According to HSE06, wakefieldite (yttrium vanadate) has a calculated maximum bandgap in the neighbourhood of the Fermi energy of 4.565 eV and a calculated ε(lowest unoccupied) − ε(highest occupied) of 4.565 eV. In experiments on it, the band gap is 3.5 eV.
At the r²SCAN+rVV10 level, divanadium pentoxide in I4/mmm, no. 139 (remark: without LO-TO splitting) shows a top zone-centre optical mode of 1042 cm⁻¹. Experimentally, V2O5 (layered V2O5 (PDF 41-1426), Pmmn) has a highest zone-centre phonon of 996 cm⁻¹ (powder, operando Raman spectroscopy).